Calculated properties

HfNb2O7 in C2/c, no. 15 | r2SCAN meta-GGA | volume: 12.3 Å³ per atom
Sc2Zn16Ge in R3m, no. 160 | r2SCAN meta-GGA | volume: 15.2 Å³ per atom
HfNiRhIn in F-43m | HISS | volume: 15.9 Å³ per atom
YSc5S6 in C2/m, no. 12 | r2SCAN meta-GGA | volume: 18.3 Å³ per atom
Zr2VB4 in Immm, no. 71, +2.4% biaxial strain in the (001) plane | DFT-LDA | volume: 10.9 Å³ per atom
CaCuSi in Imm2, no. 44 | r2SCAN meta-GGA | volume: 18.2 Å³ per atom
Sn3As2Se6 in P-3 | r²SCAN+rVV10 | volume: 27.8 Å³ per atom
HfTiN2O in I4mm, no. 107 | optB88-vdW+U | volume: 16.1 Å³ per atom
TaCoCuAl in F-43m, no. 216 | r2SCAN meta-GGA | volume: 13.3 Å³ per atom
WTaPd4 in P4/mmm, no. 123 | PET-OMat-S (machine-learned potential) | volume: 15.7 Å³ per atom
Tl2RuCl2F4 in P-1 | r2SCAN meta-GGA | volume: 22.2 Å³ per atom
Ba2SrGa in Cmcm | r²SCAN+rVV10 | volume: 46.0 Å³ per atom
NiSi3 in Cmcm, no. 63, no spin | r2SCAN meta-GGA | volume: 15.7 Å³ per atom
BaSiN2 in Cmce, no. 64 | HSE06 hybrid DFT | volume: 15.2 Å³ per atom; vs lab value: volume = 15.09 Å³/atom (150 K, diffraction)
Ba3Mg2Cu2Sb4 in P-3m1, no. 164 | r²SCAN+rVV10 | volume: 30.1 Å³ per atom
CoRu5Al6 in Immm, no. 71 | r2SCAN meta-GGA | volume: 13.0 Å³ per atom
ordered Mg0.2Cd0.4Zn0.4O in F222, no. 22 | r2SCAN meta-GGA | volume: 13.5 Å³ per atom
Cu2MgMn3O8 in P4332, no. 212 | r2SCAN meta-GGA | volume: 10.0 Å³ per atom
NaCl-type lanthanum monoxide, +3% biaxial strain in the (001) plane | LAK | volume: 18.5 Å³ per atom
ordered Zr0.75Ti0.25As in P3m1, no. 156, at 5 GPa | GGA-PBEsol | volume: 18.4 Å³ per atom
RhPt2 in P-3m1 | r2SCAN meta-GGA | volume: 14.9 Å³ per atom
YMgNi10 in Pmmm, no. 47 | r2SCAN meta-GGA | volume: 12.8 Å³ per atom
Fe2ZrGa in Fm-3m, no. 225 | r2SCAN meta-GGA | volume: 14.9 Å³ per atom
BeTaBO5 in P21/c | r2SCAN meta-GGA | volume: 8.6 Å³ per atom
CaRhN in P42/mmc, no. 131 | r2SCAN meta-GGA | volume: 16.1 Å³ per atom
PbSnMoO6 in P3, no. 143 | r2SCAN meta-GGA | volume: 14.7 Å³ per atom
Fe7Co in Fm-3m, no. 225 | SevenNet-l3i5 (machine-learned potential) | volume: 11.6 Å³ per atom
ordered Hf0.5Ti0.5ZrO in P1, no. 1, at 1.5 GPa | GGA-PBEsol | volume: 14.5 Å³ per atom
RbTl2NbBr8 in P2/m | r²SCAN+rVV10 | volume: 34.7 Å³ per atom
Mg3SOSe in Cc, no. 9 | PBE0 | volume: 19.3 Å³ per atom
cristobalite-type boron phosphate in I-4, no. 82 | r2SCAN meta-GGA | volume: 10.5 Å³ per atom; vs lab value: volume = 10.38 Å³/atom (diffraction)
Cs2SrSe2O8 in R-3m, no. 166 | GGA-PBEsol | volume: 17.6 Å³ per atom